DFT results

r²SCAN run on vanadium nickel arsenide (VNi₇As₂) (I4/mmm, tetragonal) finished: plasma energy ħω_p = 2.30 eV, v_F,rms = 2.02 ×10⁵ m/s, ρλ = 22.1 ×10⁻¹⁶ Ω m², minimum plasma frequency = 1.38 eV, max. plasma freq. = 2.64 eV, ρλ product along the best axis = 16.9 ×10⁻¹⁶ Ω m²
Boltzmann equation in the hybrid HSE06 run on uranium molybdenum oxide (UMoO₆) (P2₁/c, monoclinic) (remark: relaxed again to a b axis 9% longer than its try's) finished: coherence fraction κ_C/κ_L at 300 K (HSE06, BTE) = 53.39 %, ratio of maximum to minimum directional lattice thermal conductivity at 300 K from the Boltzmann transport equation with HSE06 = 2.27, κ_L along the lowest-κ_L direction (HSE06, 300 K) = 0.442 W/mK, average phonon linewidth as a percentage of frequency at 300 K from a BTE calculation at the HSE06 level = 7.02 %, direction-averaged lattice thermal conductivity κ_lat at 300 K from the HSE06 phonon BTE = 0.72 W/mK
revTPSS run on tetragonal Ni₃P finished: enthalpy of formation = -0.47 eV/atom [experiment: formation enthalpy -192 kJ/mol (interpolated from the trend with composition, by direct drop calorimetry)]
r2SCAN+rVV10 run on barium antimonide (Ba₃Sb₄) (Fdd2, orthorhombic), (130)-oriented surface, Sb termination above Sb and 3 Ba finished: filled surface-state level above E_v = 0.33 eV, direction-averaged surface stress (tensile positive) = 0.5 N/m
DFT-LDA run on Ba4Zn3HgAs4 (P1) (remark: doubtful: it includes the strain energy of another functional's geometry) finished: enthalpy of formation = -0.78 eV/atom
r2SCAN+U run on MgTaMoO6 (P42nm) finished: magnetic moment per atom = 0.11 μ_B/atom
r2SCAN+rVV10 run on film of cubic Mo₃Si(110) on cubic ZnSe(110) finished: minimum interfacial distance = 2.52 angstrom, interface dipole (ID) = -0.76 eV
r2SCAN + SOC run on CoNi2 (Immm) finished: spin-only saturation magnetization μ₀M_s = 1.18 T